We ran r²SCAN+D3(BJ) on a sheet of Al2GeI2 (double layer, interlayer rotation 180°, I–I eclipsed across the interface) and found that its density of states N(E) averaged over approximately EF ± 0.2 eV is 0.186 states/eV per atom.
We ran GGA-PBE on NiAs-type CuSn (space group P6_3/mmc) (-1.2% (0001) biaxial strain) and found that its density of states N(E) averaged over approximately EF ± 0.2 eV is 0.336 states/eV per atom, its Fermi-surface average of vF is 10.99 10⁵ m/s, its energy relative to the unstrained structure is 3.065 meV/atom and its mean in-plane stress σ∥ (positive = tensile) is -1.936 GPa.
We ran r²SCAN on WGeSi (space group Fdd2) (using the TiGeSi cell parameters) and found that its density of states N(E) averaged over approximately EF ± 0.2 eV is 0.276 states/eV per atom, its Drude plasma energy ħω_p averaged over directions is 2.674 eV and its orientation-averaged ρλ product is 30.57 10⁻¹⁶ Ω m².
We ran LDA on intermetallic RuCo7 (space group P4/mmm) and found that its density of states N(E) averaged over approximately EF ± 0.2 eV is 1.526 states/eV per atom, its spin polarization near the Fermi level is -21.36 % and its maximum atom-resolved spin moment is 1.564 μB.
We ran GGA-PBEsol on diyttrium carbide (space group R-3m) (+3% [0001] uniaxial strain) and found that its density of states N(E) averaged over approximately EF ± 0.2 eV is 0.909 states/eV per atom, its Fermi-surface average of vF is 2.439 10⁵ m/s, its Drude plasma energy ħω_p averaged over directions is 2.702 eV, its ħω_p,ab is 3.088 eV, its free-carrier plasma energy in the c direction is 1.685 eV and its orientation-averaged ρλ product is 17.91 10⁻¹⁶ Ω m².
When intermetallic Li2RhAl (space group F-43m) is calculated with vdW-DF-cx, the density of states N(E) averaged over approximately EF ± 0.2 eV is 0.335 states/eV per atom and the Fermi-surface average of vF is 7.752 10⁵ m/s.
When NiFeP2I2 (space group Pm) (at a pressure of 6 GPa) is calculated with r²SCAN+rVV10, the density of states N(E) averaged over approximately EF ± 0.2 eV is 0.472 states/eV per atom.
We ran GGA-PBEsol on L11 PtCu (space group R-3m) (+2% biaxial strain in the (0001) plane) (remark: doubtful) and found that its density of states N(E) averaged over approximately EF ± 0.2 eV is 0.471 states/eV per atom and its energy relative to the unstrained structure is 12.66 meV/atom.
When B2 ruthenium aluminide is calculated with GGA-PBE, the density of states N(E) averaged over approximately EF ± 0.2 eV is 0.814 states/eV per atom and the Fermi-surface average of vF is 5.437 10⁵ m/s.
We ran GGA-PBE on iron cobalt nickel boride (Fe2CoNiB4) (space group Pm) and found that its density of states N(E) averaged over approximately EF ± 0.2 eV is 0.464 states/eV per atom, its spin polarization near the Fermi level is -57.03 % and its maximum atom-resolved spin moment is 0.908 μB.
We ran LDA (VWN) on CaRu2P2 (space group I4/mmm) and found that its density of states N(E) averaged over approximately EF ± 0.2 eV is 0.286 states/eV per atom.
We ran GGA-PBEsol on Cr3Si-type Nb3Sb (at a pressure of 3 GPa) (remark: doubtful) and found that its density of states N(E) averaged over approximately EF ± 0.2 eV is 0.462 states/eV per atom.
We ran GGA-PBEsol on NbTiCN (space group Pmm2) and found that its density of states N(E) averaged over approximately EF ± 0.2 eV is 0.785 states/eV per atom, its Fermi-surface average of vF is 2.586 10⁵ m/s, its isotropic shear modulus μ (Hill approximation) is 122.0 GPa, its polycrystalline Young's modulus (Hill) is 318.1 GPa, its Drude plasma energy ħω_p averaged over directions is 3.995 eV and its orientation-averaged ρλ product is 9.375 10⁻¹⁶ Ω m². When NbTiCN (alloy, Fm-3m) is measured, the Young's modulus is 460 GPa (sound velocity).
When titanium tungsten carbide (TiWC) (space group R3m) is calculated with r²SCAN, the density of states N(E) averaged over approximately EF ± 0.2 eV is 0.651 states/eV per atom and the Fermi-surface average of vF is 2.615 10⁵ m/s.
We ran optB88-vdW on B2 CoAl (space group Pm-3m) and found that its density of states N(E) averaged over approximately EF ± 0.2 eV is 0.411 states/eV per atom.
When inverse perovskite InSc3N is calculated with GGA-PBE, the density of states N(E) averaged over approximately EF ± 0.2 eV is 0.489 states/eV per atom.
When D022 niobium trialuminide (space group I4/mmm) (+1% [110] uniaxial strain) is calculated with GGA-PBEsol, the density of states N(E) averaged over approximately EF ± 0.2 eV is 0.134 states/eV per atom, the Drude plasma energy ħω_p averaged over directions is 1.661 eV, the orientation-averaged ρλ product is 68.93 10⁻¹⁶ Ω m², the energy relative to the unstrained structure is 1.484 meV/atom and the uniaxial tensile stress (negative in compression) is 2.988 GPa.
We ran WC on C15 V2Ta (space group Fd-3m) and found that its density of states N(E) averaged over approximately EF ± 0.2 eV is 1.314 states/eV per atom.
We ran GGA-PBE on intermetallic Ti2Ag (space group I4/mmm) and found that its density of states N(E) averaged over approximately EF ± 0.2 eV is 0.731 states/eV per atom, its Fermi-surface average of vF is 3.194 10⁵ m/s, its Drude plasma energy ħω_p averaged over directions is 3.855 eV, its ħω_p,ab is 3.557 eV, its free-carrier plasma energy in the c direction is 4.391 eV and its orientation-averaged ρλ product is 13.81 10⁻¹⁶ Ω m².
When P-AlTi3C (-0.75% (001) biaxial strain) is calculated with optB88-vdW, the density of states N(E) averaged over approximately EF ± 0.2 eV is 0.598 states/eV per atom.
We ran r²SCAN on WTaN2 (space group P3m1) and found that its density of states N(E) averaged over approximately EF ± 0.2 eV is 0.729 states/eV per atom, its Fermi-surface average of vF is 2.763 10⁵ m/s, its Drude plasma energy ħω_p averaged over directions is 4.007 eV, its ħω_p,ab is 4.333 eV, its free-carrier plasma energy in the c direction is 3.258 eV and its orientation-averaged ρλ product is 10.28 10⁻¹⁶ Ω m².
We ran r²SCAN on hcp scandium and found that its density of states N(E) averaged over approximately EF ± 0.2 eV is 1.917 states/eV per atom and its Fermi-surface average of vF is 2.366 10⁵ m/s.
When beta1-Cu3Al (space group Fm-3m) (at 10 GPa) is calculated with GGA-PBEsol, the density of states N(E) averaged over approximately EF ± 0.2 eV is 0.259 states/eV per atom, the Fermi-surface average of vF is 11.82 10⁵ m/s, the Drude plasma energy ħω_p averaged over directions is 9.332 eV and the orientation-averaged ρλ product is 6.830 10⁻¹⁶ Ω m².
We ran GGA-PBEsol on D022 vanadium trialuminide and found that its density of states N(E) averaged over approximately EF ± 0.2 eV is 0.206 states/eV per atom and its Fermi-surface average of vF is 2.160 10⁵ m/s.
When yttrium carbide (YC6) (space group Pm-3m) (using the YB6 cell parameters) is calculated with LDA, the density of states N(E) averaged over approximately EF ± 0.2 eV is 0.223 states/eV per atom.
When intermetallic NbCo2Al (space group P4/mmm) is calculated with LDA, the density of states N(E) averaged over approximately EF ± 0.2 eV is 0.692 states/eV per atom and the Fermi-surface average of vF is 4.046 10⁵ m/s.
When elemental silver (at a pressure of 9 GPa) is calculated with GGA-PBEsol, the density of states N(E) averaged over approximately EF ± 0.2 eV is 0.253 states/eV per atom, the Fermi-surface average of vF is 14.42 10⁵ m/s, the isotropic shear modulus μ (Hill approximation) is 47.63 GPa, the polycrystalline Young's modulus (Hill) is 130.7 GPa, the elastic tensor component C11 is 202.6 GPa and the elastic tensor component C12 is 153.8 GPa. When Ag (Fm-3m) at ambient pressure is measured, the C11 is 123 GPa and the C12 is 91.8 GPa. When Ag (fcc, Fm-3m) at ambient pressure is measured, the shear modulus is 30.3 GPa and the Young's modulus is 75.8 GPa (average).
We ran GGA-PBEsol on ordered PtGe0.5Si0.5 (space group P4mm) and found that its density of states N(E) averaged over approximately EF ± 0.2 eV is 0.156 states/eV per atom, its Fermi-surface average of vF is 8.011 10⁵ m/s, its isotropic shear modulus μ (Hill approximation) is 69.40 GPa, its polycrystalline Young's modulus (Hill) is 184.9 GPa, its Drude plasma energy ħω_p averaged over directions is 4.570 eV and its ħω_p,ab is 4.640 eV.
When intermetallic WIr2Ag (space group P4/mmm) is calculated with GGA-PBEsol, the density of states N(E) averaged over approximately EF ± 0.2 eV is 0.788 states/eV per atom, the Fermi-surface average of vF is 5.258 10⁵ m/s, the isotropic shear modulus μ (Hill approximation) is 109.6 GPa, the polycrystalline Young's modulus (Hill) is 287.1 GPa, the elastic tensor component C11 is 460.9 GPa and the elastic tensor component C12 is 130.5 GPa.
When B1 titanium monocarbide ((110) biaxial strain, ε∥ = +1.6%, ε⊥ = 0) is calculated with GGA-PBEsol, the density of states N(E) averaged over approximately EF ± 0.2 eV is 0.153 states/eV per atom, the Fermi-surface average of vF is 5.511 10⁵ m/s, the Drude plasma energy ħω_p averaged over directions is 3.555 eV, the orientation-averaged ρλ product is 23.98 10⁻¹⁶ Ω m², the energy relative to the unstrained structure is 9.931 meV/atom and the mean in-plane stress σ∥ (positive = tensile) is 9.710 GPa.
When ZnSe (space group Fm-3m) is calculated with r²SCAN+D3(BJ) (remark: doubtful), the density of states N(E) averaged over approximately EF ± 0.2 eV is 0.180 states/eV per atom.
We ran r²SCAN on intermetallic WRu2Al (space group Fm-3m) and found that its density of states N(E) averaged over approximately EF ± 0.2 eV is 1.206 states/eV per atom and its Fermi-surface average of vF is 2.348 10⁵ m/s.